Calculated properties

According to r²SCAN, Mn$_{4}$SeS$_{3}$ (space group #215) has a maximum on-site magnetic moment of 4.13 Bohr magnetons, a magnetic polarization J of 0.00 T and an energy of the lowest non-ferromagnetic order relative to the ferromagnetic state of -182 meV per magnetic atom.

At the r2SCAN+U level, FeVO$_{3}$ (space group #63) shows a maximum on-site magnetic moment of 3.29 Bohr magnetons, a magnetic polarization J of 0.81 T and an energy of the lowest non-ferromagnetic order relative to the ferromagnetic state of 5 meV per magnetic atom. When FeVO3 (phase not stated) is measured, the saturation moment per atom is 0.03 μB (4.2 K, at 11 kG, weak net moment, vibrating coil magnetometer).

At the r²SCAN level, YZrSb (space group #139) (remark: the magnetic order is undecided) shows a maximum on-site magnetic moment of 0.10 Bohr magnetons, a magnetic polarization J of 0.06 T, a magnitude of the spin polarization at the Fermi level of 26 % and an energy of the lowest non-ferromagnetic order relative to the ferromagnetic state of 0.0 meV per magnetic atom.

According to r²SCAN, NbMn$_{2}$Fe$_{4}$Ga$_{6}$ (space group #71) has a maximum on-site magnetic moment of 2.83 Bohr magnetons, a magnetic polarization J of 0.85 T, a magnitude of the spin polarization at the Fermi level of 22 % and an energy of the lowest non-ferromagnetic order relative to the ferromagnetic state of 29 meV per magnetic atom.

According to r2SCAN+rVV10, FeSbO$_{3}$ (space group #54) has a maximum on-site magnetic moment of 3.54 Bohr magnetons, a magnetic polarization J of 0.00 T and an energy of the lowest non-ferromagnetic order relative to the ferromagnetic state of -323 meV per magnetic atom.

According to r2SCAN+U, lutetium chromite (space group #148) has a maximum on-site magnetic moment of 2.48 Bohr magnetons, a magnetic polarization J of 0.00 T and an energy of the lowest non-ferromagnetic order relative to the ferromagnetic state of -1 meV per magnetic atom. As measured, LuCrO3 (orthorhombic perovskite (GdFeO3 type), Pnma) has an ordered moment of 2.76 μB (for Cr, 1.5 K, neutron powder diffraction).

According to r2SCAN+rVV10, CrThS$_{3}$ (space group #62) has a maximum on-site magnetic moment of 3.23 Bohr magnetons, a magnetic polarization J of 0.00 T and an energy of the lowest non-ferromagnetic order relative to the ferromagnetic state of -13 meV per magnetic atom.

At the r²SCAN level, Gd3W2B10 (space group P2/m) shows a maximum on-site magnetic moment of 6.99 Bohr magnetons, a magnetic polarization J of 1.49 T, a magnitude of the spin polarization at the Fermi level of 20 % and an energy of the lowest non-ferromagnetic order relative to the ferromagnetic state of 2 meV per magnetic atom.

According to r²SCAN, Eckstrom–Adcock carbide (Fe$_{7}$C$_{3}$) (space group #186) has a maximum on-site magnetic moment of 2.41 Bohr magnetons, a magnetic polarization J of 1.90 T, a magnitude of the spin polarization at the Fermi level of 51 % and an energy of the lowest non-ferromagnetic order relative to the ferromagnetic state of 58 meV per magnetic atom.

At the r2SCAN+rVV10 level, KMn$_{2}$SnO$_{6}$ (space group #40) shows a maximum on-site magnetic moment of 3.27 Bohr magnetons, a magnetic polarization J of 0.00 T and an energy of the lowest non-ferromagnetic order relative to the ferromagnetic state of -16 meV per magnetic atom.

According to r²SCAN, U$_{2}$O$_{2}$S (space group #164) has a maximum on-site magnetic moment of 2.09 Bohr magnetons, a magnetic polarization J of 0.00 T and a magnitude of the spin polarization at the Fermi level of 0.0 %.

At the r2SCAN+rVV10 level, UO$_{2}$F (space group #11) shows a maximum on-site magnetic moment of 0.85 Bohr magnetons and a magnetic polarization J of 0.00 T.